DFT results

MoWGeSi in No. 156 by PET-MAD-S 1.6 (machine-learned potential) -> polycrystalline shear modulus in the Voigt-Reuss-Hill approximation 139.1 GPa, Hill Young's modulus E_H 339.5 GPa, C11 303.7 GPa, C12 107.7 GPa, C13 150.1 GPa, C33 443.9 GPa
B1 CsF by PBE -> harmonic mean of the directional hole effective masses 2.180 m_e, polycrystalline shear modulus in the Voigt-Reuss-Hill approximation 9.53 GPa, Hill Young's modulus E_H 24.84 GPa, C11 37.63 GPa, C12 12.72 GPa [experiment: shear modulus = 9.61 GPa (NaCl structure, polycrystal, 298 K, Voigt-Reuss-Hill average of single-crystal constants, from single-crystal elastic constants), Young's modulus = 25.41 GPa (NaCl structure, polycrystal, 298 K, Voigt-Reuss-Hill average of single-crystal constants, from single-crystal elastic constants), C11 = 44.06 GPa (NaCl structure), C12 = 13.8 GPa (NaCl structure)]
TiTbSi in No. 129 by r2SCAN -> volume 21 Å³/atom [experiment: volume = 20.44 Å³/atom (diffraction)]
AlGa2P3 in No. 119 by HSE06@PBE -> computed VBM–CBM gap 2.3 eV
rutile MnF2 in No. 136, Cr dopant on a Mn site, 1 of 8 replaced by r2SCAN (remark: doubtful) -> ΔE_sub 0.8 eV
CaF2-type NiSi2, under 6 GPa by PET-OMAD-S (machine-learned potential) -> volume 13 Å³/atom [experiment: NiSi2 (Fm-3m) at ambient pressure: volume = 13.17 Å³/atom (diffraction)]
AlMgLi2 in No. 225 by r2SCAN -> volume 17 Å³/atom
PdTiSi in No. 216, keeping the HfPdSi lattice by HSE03 -> computed E_g^dir 1.743 eV
NaV2O4 in C2/m by PBE -> mass per unit volume 3.79 g/cc, decomposition energy (negative if stable) 72 meV per atom, E_coh 5.70 eV per atom, density of states at the Fermi energy 0.46 per eV per atom
Bi2Eu2Sr2O in No. 139 by r2SCAN -> ΔE_f -1.7 eV per atom
Bi2MnTe4, free-standing 2D crystal, 180°-twisted bilayer, Te-on-Bi stacking by PBE+D3(BJ) -> largest local magnetic moment (spin contribution) 4.168 Bohr magnetons, interlayer binding energy E_b of the two sheets 0.429 J/m^2
ZnAlBO4 in I-4 by HSE06 -> net magnetization 0.0 μ_B/atom